Simulation summary

DFT (r2SCAN) predicts that BaSbF7 (P-1) has a density-of-states mass of conduction electrons of 0.90 m_0, an effective DOS Nc (T = 300 K) of 2.1e+19 cm^-3, an energy separation between the two lowest conduction bands of 0.73 eV, a mh* of 3.4 m_0, a density of states effective mass of holes of 11 m_0 and a valence-band effective DOS at room temperature of 8.6e+20 cm^-3. DFT (PBEsol) gives the (11-20) surface of Cd4SnS4Se (R3m) (3.9 Å film) a surface electron affinity of 3.74 eV. r2SCAN with HSE06 band edges gives substitutional nitrogen on the oxygen site in ZnAgPO4 (P21) (Wyckoff position 2a at (0.23, 0.17, 0.68), chemical potentials set by the host's decomposition phases) (remark: further charges may be stable) an energy of formation for net charge 0 with the electron chemical potential at the VBM of 4.14 eV and an energy of formation for net charge -1 with the electron chemical potential at the VBM of 6.39 eV. r2SCAN+rVV10 predicts that Ba2HBr2F (P-4m2) has a vibrational free energy F_vib at T = 50 K of 43 meV atom⁻¹, a vibrational free energy F_vib at T = 100 K of 38 meV atom⁻¹, a vibrational free energy F_vib at T = 200 K of 15 meV atom⁻¹, a vibrational free energy F_vib at T = 298 K of -17 meV atom⁻¹, a vibrational free energy F_vib at T = 600 K of -155 meV atom⁻¹ and a vibrational free energy F_vib at T = 1000 K of -394 meV atom⁻¹. DFT (r2SCAN) gives Nb4CuGaC2 (P-6m2) a volume of 14.2 Å^3/atom. DFT (r2SCAN) gives Ti3ZnLa2O10 (I-4m2) (remark: signs depend on the cell's orientation) a 13 component of the linear electro-optic tensor r of -1.28 pm/V and a 51 component of the linear electro-optic tensor r of 0.83 pm/V. vdW-DF gives Bi2Se2Te (C2/m) a volume of 34.7 Å^3/atom. Measurements on Bi2Se2Te (R-3m) find a volume of 29.43 Å³/atom (diffraction). r2SCAN+U gives CsAlVO(PO4)2·H2O (P21/c) a density-of-states mass of conduction electrons of 32 m_0, an effective DOS Nc (T = 300 K) of 4.6e+21 cm^-3, a gap to the next-higher conduction band in the same spin channel of 0.00 eV, a density of states effective mass of holes of 22 m_0, a valence-band effective DOS at room temperature of 2.5e+21 cm^-3 and a spacing between the uppermost valence band and the next one of like spin of 0.00 eV. DFT (r2SCAN) predicts that AuNb2Ti (P4mm) has a reflectivity for light of wavelength 450 nm of 53 %, a reflectivity for light of wavelength 550 nm of 59 %, a reflectivity for light of wavelength 633 nm of 61 % and a reflectivity for light of wavelength 650 nm of 62 %. DFT (r2SCAN) predicts that Al migration by the interstitial mechanism in ZnS (zinc-blende, charge +3) (remark: In r2SCAN a form with the displaced host atom further from the guest, or the host further rearranged, lies up to 0.3 eV below the lowest compact form; this method missed its lab check) has a 3D migration barrier of 1.69 eV. hybrid DFT (HSE06) predicts that substitutional lanthanum on the hafnium site neighboring substitutional yttrium on the hafnium site in HfSiO4 (I41/amd) (remark: a lower state of La_Hf–Y_Hf(+1) may be missing) has a M_tot (q = +1) of 3 μ_B. DFT (r2SCAN) gives SrMgZn10 (Pmmm) a 3d orbital population per Zn atom (occupied states) of 10 and a zinc 3d band centre (filled states only, Fermi level at zero) of -7.75 eV.